Computed values

Ga₄Y₂Sr₆O₁₅ in #5, holes | r²SCAN + spin-orbit coupling (remark: The holes are so heavy that they may hop rather than move in bands, which the calculation assumes) | S at carrier concentration 1e+18 cm⁻³ and T = 300 K 743 μV/K | S at carrier concentration 1e+19 cm⁻³ and T = 300 K 545 μV/K | S at carrier concentration 1e+20 cm⁻³ and T = 300 K 349 μV/K | S at carrier concentration 1e+21 cm⁻³ and T = 300 K 164 μV/K
PuPaMgO₆ in #163 | r²SCAN shifted to the HSE06 gap | optical absorption edge at 1 μm⁻¹ (direct transitions only) 2.85 eV | theoretical absorption threshold measured from the band-gap energy 0.19 eV | optical absorption edge at 10 μm⁻¹ (direct transitions only) 4.77 eV | α_direct at λ = 589 nm 0.00 per μm | photovoltaic efficiency limit of a 0.5 μm film from direct optical transitions 4.2 %
HfPm₃Na₃S₈ in #166 | r²SCAN+rVV10 | me* 0.59 m_e
Co2Ni2Ga in R-3m | DFT (r2SCAN) | spectral width of the hyperbolic regime 0.00 eV | average interband ε₂ between 800 and 2500 nm 51
BiNiO₅As in #2, at T = 600 K | r²SCAN+U | cubic anharmonicity of the forces at classical thermal amplitudes as a percentage of the harmonic term 21 | four-phonon scattering as a percentage of all scattering of heat-carrying phonons 10 | percentage of κ_lat carried by phonon coherences 15
Mo₂Ta₅ (0001) in #166, d_slab = 19.5 Å | DFT (r2SCAN) | electronic density of states near the Fermi level (within about 0.2 eV) 1.045 states/eV per atom
monoclinic GeAs in C2/m | HISS | theoretical band-gap energy 1.18 eV [expt.: band gap = 0.8 eV (monoclinic layered, single crystal, 77 K, scanning tunnelling spectroscopy)]
NiRh2B in Pnma | DFT (r2SCAN) | electronic density of states at the Fermi level N(EF) 0.63 per eV per atom